DFT results

Q: What does r2SCAN+rVV10 give for Y2AgBi4 in P-4m2?
A: The theoretical band gap E_g is 0.00 eV.

Task: estimate the LDA result for MgSrS2O8 in R-3, #148.
Answer: theoretical E_g^dir 6.095 eV

Task: estimate the r2SCAN+rVV10 result for C17H10BrNO4 in P21, #4.
Answer: magnitude of the Br quadrupole coupling constant 543 MHz and highest NQR transition frequency for Br 272 MHz

Task: estimate the r2SCAN result for MnSrCs2I4Br2 in I4/mmm, #139.
Answer: E_f -1.81 eV/atom

Task: estimate the r2SCAN result for Ag2SrF8 in I422, #97.
Answer: Ag–F nearest-neighbor distance 1.92 angstrom and Sr–F nearest-neighbor distance 2.51 angstrom

Task: estimate the r2SCANh result for rock-salt KBr in Fm-3m.
Answer: volume 36.1 Å³ per atom
In experiments on it, the volume is 35.94 Å³/atom (diffraction).

Q: What does r2SCAN give for Zn2Mg5La in Immm, #71?
A: The unscreened intraband plasma energy is 5.04 eV, the minimum unscreened plasma energy over polarizations is 4.55 eV, the position of the lowest plasmon resonance is 11.28 eV, the LSPR quality factor −ε′/ε″ (λ = 633 nm) is 0.69, the solar energy absorption of an opaque layer is 30 % and the T_vis of a 10 nm film is 24 %.

Q: What does r2SCAN give for FeCoP2 in P21/m?
A: The optical dielectric constant (real part, 633 nm) is 11 and the dielectric loss factor ε″ at 633 nm wavelength is 20.